Computed values

Cu2ZnO4 (Pbcm) by DFT-r2SCAN → 3d orbital population per Cu atom (occupied states) 9.0, barycentre of the filled part of the Cu 3d band referenced to the valence band edge Ev -2.99 eV, 3d orbital population per Zn atom (occupied states) 9.9, barycentre of the filled part of the Zn 3d band referenced to the valence band edge Ev -4.77 eV, 2p orbital population per O atom (occupied states) 5.0, barycentre of the filled part of the O 2p band referenced to the valence band edge Ev -3.29 eV
ZrS (zirconium monosulfide) (P4/nmm), (110)-plane biaxial strain: +1.5% by DFT-PBEsol → volume 18 Å³/atom; vs expt.: unstrained ZrS (P4/nmm): volume 19.88 Å³/atom (diffraction)
a-Mo56Nb12Ni32 by DFT-r2SCAN (remark: a learned potential made the glass; this method failed its lab check) → thermal conductivity k at 300 K 7.23 W/m-K, electron thermal conductivity at 300 K 6.42 W/m-K, phonon contribution to the thermal conductivity at 300 K 0.81 W/m-K
Pu(TeO3)2 (P2_1/c) by DFT-r2SCAN → B/G ratio 1.60, longitudinal sound velocity vL 3.51 km s⁻¹, vt 2.05 km s⁻¹, mean acoustic wave velocity 2.27 km s⁻¹, TD 273 K, lower limit of lattice thermal conductivity 0.69 W/m-K
BaZnGa (P63/mmc), on the lattice of SrZnGa by PET-OMat-S (machine-learned potential) (remark: without LO-TO splitting) → top zone-centre optical mode 174 cm^-1
YScSb2 (R-3m) by r²SCAN+rVV10 → volume 27 Å³/atom
ZnSe (zinc(II) selenide), (110)-plane biaxial strain: +1% by Stillinger-Weber (force field) → E_strained − E_unstrained 1.501 meV atom⁻¹, average of the two in-plane principal stresses (tension taken as positive) 1.057 GPa
YScB4 (P6/mmm) by DFT-r2SCAN → plasma frequency ωp 5.18 eV, √⟨v_F²⟩ 6.29 ×10⁵ m/s, λ × ρ0 11.7 ×10⁻¹⁶ Ω m², lowest Drude plasma frequency 4.73 eV, largest principal value of ωp 5.39 eV, ρλ along the most favorable axis 10.6 ×10⁻¹⁶ Ω m²
CsLa2CuSeS3 (Cmcm) by r²SCAN+rVV10 → shortest Cu–S distance 2.34 Å, shortest Cu–Se distance 2.51 Å, shortest La–S distance 2.86 Å, shortest Cs–Se distance 3.47 Å
Hf3FeCo8 (R3m) by DFT-r2SCAN → d ln M/d ln V 0.96, bulk modulus B 185 GPa
Hf5NbC5 (C2/m) by DFT-r2SCAN → Fermi-level DOS including spin-orbit effects 0.26 per eV per atom, spin-orbit-corrected cohesive energy E_coh 7.70 eV/atom
Pd5SnSi (P4/mmm) by DFT-r2SCAN → stiffness matrix element C11 240 GPa, stiffness matrix element C12 162 GPa, stiffness matrix element C13 122 GPa, stiffness matrix element C33 260 GPa, stiffness matrix element C44 67.8 GPa, stiffness matrix element C66 99.2 GPa
Ca2TaN3 (C2/c) by DFT-PBEsol → computed E_gap 1.2 eV
Ta3Te4S2 (P3m1) by r²SCAN+rVV10 → saturation magnetization 0.11 T, electron spin polarisation at εF -28 %
Na2MgHfTe4 (P2/m) by SCAN+rVV10 (remark: doubtful) → electron effective mass 0.38 m0
Sc6Co2Ge (Immm) by DFT-r2SCAN → average QTAIM charge of Sc 1.22 e, average QTAIM charge of Co -2.28 e, average QTAIM charge of Ge -2.34 e
CuC10N3H9Cl2 (C2) by r²SCAN+rVV10 → average on-site force constant of Cu 175 N/m, average on-site force constant of C 809 N/m, average on-site force constant of N 699 N/m, average on-site force constant of H 235 N/m, average on-site force constant of Cl 60 N/m
CsZnBP2O8 (P-1), T = 300 K by DFT-r2SCAN → upper cut-off frequency enclosing 50% of the integrated spectral thermal conductivity κ(ω) 40 cm^-1, upper cut-off frequency enclosing 90% of the integrated spectral thermal conductivity κ(ω) 526 cm^-1
BaAu2SiSe4 (I222) by DFT-HSE06 → HSE06 Fermi surface complexity factor for electrons 1, HSE06 conduction-band effective mass in the light-mass direction 0.22 m0, HSE06 conduction-band effective mass in the heavy-mass direction 0.40 m0, minimum vertical separation between the two lowest conduction bands near the CBM (HSE06) 1.06 eV, assured electron complexity factor (HSE06) 1, assured electron density-of-states effective mass (HSE06) 0.28 m0
BaAg5Al7 (Imm2) by DFT-r2SCAN → average QTAIM charge of Ba 1.09 e, average QTAIM charge of Ag -0.89 e, average QTAIM charge of Al 0.48 e
Pd7InGe2 (I4/mmm) by DFT-r2SCAN → 4s orbital population per Ge atom (occupied states) 1.4, germanium 4s band centre (filled states only, Fermi level at zero) -9.62 eV, 4p orbital population per Ge atom (occupied states) 2.7, germanium 4p band centre (filled states only, Fermi level at zero) -4.33 eV
Zn2Co3O8 (P6_3mc) by r²SCAN+U → E above hull 112 meV atom⁻¹, mass density 5.69 g cm⁻³
MoPd5Ag2 (I4/mmm) by DFT-r2SCAN → bulk modulus K 166 GPa
Sr6Se5 (C2/m), electrons by r²SCAN + SOC (remark: The undoped crystal's own electrons and holes change the coefficient by 10 μV/K or more up to 10¹⁹ per cm³ at 600 K and up to 10²⁰ at 900 K, and the second set's often at heavier doping and lower temperature too. Those values hang on the gap, and on giving electrons and holes the same relaxation time. r2SCAN usually makes a gap too narrow. HSE06 gives these bands a gap of 0.71 eV) → Seebeck coefficient at 600 K and a carrier concentration of 1e+18 cm⁻³ -347 μV K⁻¹, Seebeck coefficient at 600 K and a carrier concentration of 1e+19 cm⁻³ -365 μV K⁻¹, Seebeck coefficient at 600 K and a carrier concentration of 1e+20 cm⁻³ -221 μV K⁻¹, Seebeck coefficient at 600 K and a carrier concentration of 1e+21 cm⁻³ -62 μV K⁻¹